According to r2SCAN, Ca8In2Si (Immm) has an E_hull of 78 meV per atom, an atomization energy per atom of 2.73 eV/atom, a total DOS at the Fermi energy of 0.31 per eV per atom, a γ_bare of 8.1 mJ/(mol K²) and a mass per unit volume of 2.77 g cm⁻³.
According to r2SCAN+rVV10, rhombohedral Bi2Se3 has a vibrational entropy S_vib at T = 50 K of 42.5 J/(mol K), a vibrational entropy S_vib at T = 100 K of 101.5 J/(mol K), a vibrational entropy S_vib at T = 200 K of 179.0 J/(mol K), a vibrational entropy S_vib at T = 298 K of 227.0 J/(mol K), a vibrational entropy S_vib at T = 600 K of 313.0 J/(mol K) and a vibrational entropy S_vib at T = 1000 K of 376.5 J/(mol K). Experimentally, it has a standard entropy of 240 J/(mol K) (298 K, value quoted from thermochemical handbooks).
At the PBEsol+DMFT level, CuO3Ru (R-3) shows a Sommerfeld coefficient of 22.840 mJ/(mol K²).
At the r2SCAN level, MgP2 (Cmce) shows a constant-volume heat capacity (Cv, 50 K) of 10.8 J/(mol K), a constant-volume heat capacity (Cv, 100 K) of 32.4 J/(mol K), a constant-volume heat capacity (Cv, 200 K) of 56.1 J/(mol K), a constant-volume heat capacity (Cv, 298 K) of 64.8 J/(mol K), a constant-volume heat capacity (Cv, 600 K) of 72.0 J/(mol K) and a constant-volume heat capacity (Cv, 1000 K) of 73.8 J/(mol K).
According to r2SCAN, harmonic, Se3Y5 (Pnma) has a r2SCAN ratio of the top to the bottom of the first phonon gap (1 if gapless) of 1.06, a r2SCAN zero-point vibrational energy of 23.6 meV per atom and a vibrational contribution to the entropy at 298 K using the r²SCAN functional of 318.4 J/(mol K).
According to r2SCAN+U, MnFeSi2O6 (C2/c) has a constant-volume heat capacity (Cv, 50 K) of 24 J/(mol K), a constant-volume heat capacity (Cv, 100 K) of 68 J/(mol K), a constant-volume heat capacity (Cv, 200 K) of 131 J/(mol K), a constant-volume heat capacity (Cv, 298 K) of 169 J/(mol K), a constant-volume heat capacity (Cv, 600 K) of 220 J/(mol K) and a constant-volume heat capacity (Cv, 1000 K) of 237 J/(mol K).
According to r2SCAN, LaY2Al (P4/mmm) has an E_hull of 35 meV per atom, an atomization energy per atom of 4.16 eV/atom, a total DOS at the Fermi energy of 0.64 per eV per atom, a γ_bare of 6.04 mJ/(mol K²) and a mass per unit volume of 4.85 g cm⁻³.
At the PBEsol+DMFT level, N6TiWZr4 (P4mm) shows a Sommerfeld coefficient of 11.99 mJ/(mol K²).